We ran DFT (LDA) on C15 ZrCr2 and found that its volume is 14.2 Å³/atom. As measured, it has a volume of 15.65 Å³/atom (diffraction). When ZrW2AlC2 in P63/mmc is calculated with BEEF-vdW, the volume is 13.2 Å³/atom. We ran DFT-r2SCAN on Mn3Pb in #63 and found that its volume is 18.1 Å³/atom. We ran DFT-HSE06 on Ga2Al2N3As in #156 (at 10 GPa) and found that its volume is 12.5 Å³/atom. When BeZnS2 in #115 (at 3 GPa) is calculated with SCAN, the volume is 16.2 Å³/atom. We ran r²SCAN+U on Ba4SrFeTa2O12 in C2/m and found that its volume is 14.8 Å³/atom. When LaCuOTe in #129 is calculated with DFT-r2SCAN, the volume is 20.4 Å³/atom. When Al6MoO12 in #148 is calculated with DFT-HSE06, the volume is 9.0 Å³/atom. When W2FePt in I4/mmm is calculated with DFT-r2SCAN, the volume is 14.6 Å³/atom. We ran DFT-r2SCAN on Na2Be5O6 in #115 and found that its volume is 8.5 Å³/atom. When GaGe2Bi in #122 is calculated with r²SCAN+rVV10, the volume is 27.1 Å³/atom. We ran DFT-r2SCAN on Lu2RuB6 in Pbam and found that its volume is 10.1 Å³/atom.